First-principles data

Q: What does r²SCAN give for LuInSe2 in R-3m?
A: The computed band-gap energy is 0.8 eV.

Task: estimate the HSE result for Se2 Sn1 Sr1 in P4/mmm.
Answer: computed band-gap energy 0.3 eV

Task: estimate the HSE result for BaBiO3 in C2/m.
Answer: computed band-gap energy 0.0 eV

Q: What does HSE06 with spin-orbit coupling give for Cu1 Nb3 O8 in P21/c (single point on the r2SCAN geometry)?
A: The computed band-gap energy is 1.8 eV.
As measured, Cu1 Nb3 O8 (P21/c) has a band gap of 1.27 eV (powder, optical absorption edge).

Task: estimate the GGA-PBEsol result for In2 N5 Sc2 Y1 in R-3m (-2.25% biaxial strain parallel to (0001), zero out-of-plane strain).
Answer: computed band-gap energy 1.1 eV

Q: What does evGW0@r2SCAN give for Al1 Ga2 N5 Sc2 in R3m?
A: The computed band-gap energy is 1.9 eV.

Task: estimate the WC result for Hf2 Si4 Ta1 V1 in Pmmm.
Answer: computed band-gap energy 0.0 eV

Q: What does HSE give for Ac2 O7 Sn2 in Fd-3m?
A: The computed band-gap energy is 3.9 eV.

Q: What does r2SCAN0 give for Na2Ti3O7 in P21/m (on the r2SCAN structure)?
A: The computed band-gap energy is 5.9 eV.
As measured, it has an optical gap of 3.7 eV (pristine, undoped, UV-vis diffuse reflectance).

Task: estimate the AM05+U result for As2 Mn1 O6 in P-31m (spin spiral, turn angle 120°).
Answer: computed band-gap energy 2.3 eV

Q: What does DFT-LDA give for CN in Pnnm (-0.5% biaxial strain in the (010) plane)?
A: The computed band-gap energy is 3.8 eV.

Task: estimate the r²SCAN result for Bi2 K1 Li4 Tl1 in P4/mmm.
Answer: computed band-gap energy 0.3 eV

Task: estimate the WC result for S1 Sc1 Se1 (100) in P21 (slab thickness = 11.0 Å) (remark: doubtful: the cell's symmetry or starting geometry may have kept it from a lower structure).
Answer: computed band-gap energy 0.0 eV

Task: estimate the GGA-PBEsol result for Co3 Mo4 Ni1 Rh8 in Cm (+2% isotropic strain within the (010) plane).
Answer: computed band-gap energy 0.0 eV

Q: What does HSE give for C9H9Cl2NO in P-1?
A: The computed band-gap energy is 4.3 eV.

Q: What does HSE give for CaCu7O12 in Im-3?
A: The computed band-gap energy is 0.0 eV.

Task: estimate the HSE result for AgCuI2 in I-42d.
Answer: computed band-gap energy 2.4 eV

Q: What does HSE give for Au2 Cs1 K2 P2 Rb1 in Pm (+2% isotropic strain within the (001) plane)?
A: The computed band-gap energy is 1.5 eV.

Task: estimate the HSE result for Cs2TiSe3 in Cmcm.
Answer: computed band-gap energy 1.9 eV

Q: What does HSE give for F6 K1 Li1 Rh1 in P312?
A: The computed band-gap energy is 2.3 eV.

Task: estimate the BEEF-vdW result for a freestanding sheet of As1 Se3 Sn1 (two stacked monolayers, same orientation, selenium above deeper-lying selenium).
Answer: computed band-gap energy 0.0 eV

Q: What does r²SCAN give for Ge2 Si3 Sn1 in I-4m2 ([001] axis strained by -3.6%, remaining dimensions unchanged)?
A: The computed band-gap energy is 0.2 eV.

Q: What does HSE give for Mg4MnTe4Se in I-4?
A: The computed band-gap energy is 3.2 eV.

Task: estimate the HSE06+D3 result for O4 Sn1 Zr1 in Cmmm.
Answer: computed band-gap energy 4.1 eV